- SiRh (Pnma, 8 atoms per cell, single crystal, single-crystal X-ray diffraction): unit cell volume (lab-measured) 108.4 Å³